Simulation summary

crystal & symmetry & case & functional & remark & result & experimental value \\
\hline
PtPaO5 & C2/c & - & HSE06 & - & calculated band gap in the presence of spin-orbit coupling 0.00 eV & - \\
Bi0.875La0.125VO4 & I41/amd & random solid solution & HSE06 & - & calculated band gap in the presence of spin-orbit coupling 3.72 eV; calculated band-gap bowing 0.47 eV; band gap bowing with SOC 0.71 eV & - \\
WVNbTa & Pmmm & - & r²SCAN & - & calculated band gap in the presence of spin-orbit coupling 0.00 eV & - \\
Ir2Sr3Ge4 & C2/m & - & r²SCAN & - & calculated band gap in the presence of spin-orbit coupling 0.00 eV & - \\
SrIrO3 & P63/mmc & - & HSE06 & - & calculated band gap in the presence of spin-orbit coupling 0.00 eV & SrIrO3 (Pnma): band gap 0 eV (a metal, no gap) \\
Ir3Rh2La2B4 & Fmmm & - & r²SCAN & - & calculated band gap in the presence of spin-orbit coupling 0.00 eV & - \\
Sn2Ag8Mg & Immm & - & r²SCAN & - & calculated band gap in the presence of spin-orbit coupling 0.00 eV & - \\
InP0.067N0.933 & P63mc & random solid solution & HSE06 & - & calculated band gap in the presence of spin-orbit coupling 0.48 eV; calculated band-gap bowing 3.85 eV & - \\
Y6CTe3Se2 & C2/m & - & HSE06 & - & calculated band gap in the presence of spin-orbit coupling 0.00 eV & - \\
PtTe2 & Pnma & - & r2SCAN+rVV10 & - & calculated band gap in the presence of spin-orbit coupling 0.00 eV & PtTe2 (layered 1T, P-3m1): band gap 0.5 eV (monolayer, scanning tunneling spectroscopy) \\
SrSi0.5Ge0.5O3 & C2/c & random alloy & HSE06 & - & calculated band gap in the presence of spin-orbit coupling 5.63 eV; calculated smallest direct band-gap energy Eg,dir 5.75 eV; calculated band-gap bowing 0.88 eV & - \\
AuCuPt4 & P4/mmm & - & r²SCAN & - & calculated band gap in the presence of spin-orbit coupling 0.00 eV & - \\
IrCaSiN & P4/nmm & - & HSE06 & - & calculated band gap in the presence of spin-orbit coupling 0.00 eV & - \\
Au4Pt3La2 & Fmmm & - & r²SCAN & - & calculated band gap in the presence of spin-orbit coupling 0.00 eV & - \\
ZrPdBaTe3 & P21/m & - & HSE06 & - & calculated band gap in the presence of spin-orbit coupling 0.00 eV & - \\
Tl4ErY3S8 & R-3m & - & HSE06 & 4f levels left out & calculated band gap in the presence of spin-orbit coupling 1.87 eV & - \\
Sn3AuPd4Ca2 & P-4m2 & - & r²SCAN & - & calculated band gap in the presence of spin-orbit coupling 0.00 eV & - \\
Rb2Mg5Tl3 & I4/mmm & - & r²SCAN & - & calculated band gap in the presence of spin-orbit coupling 0.00 eV & - \\
La2SnZrO7 & Fd-3m & random solid solution & HSE06 & - & calculated band gap in the presence of spin-orbit coupling 5.37 eV; calculated smallest direct band-gap energy Eg,dir 5.55 eV & - \\
Pt3Nb12Ta & Pmmm & - & r²SCAN & - & calculated band gap in the presence of spin-orbit coupling 0.00 eV & - \\
HfMnAs2 & P-6m2 & - & r²SCAN & - & calculated band gap in the presence of spin-orbit coupling 0.00 eV & - \\
BaAu2Ga & Pmmn & - & r²SCAN & - & calculated band gap in the presence of spin-orbit coupling 0.00 eV & - \\
AgPtLa2Ge4 & Amm2 & - & r²SCAN & - & calculated band gap in the presence of spin-orbit coupling 0.00 eV & - \\
Sn3InSe6 & P21/m & - & HSE06 & - & calculated band gap in the presence of spin-orbit coupling 0.00 eV & - \\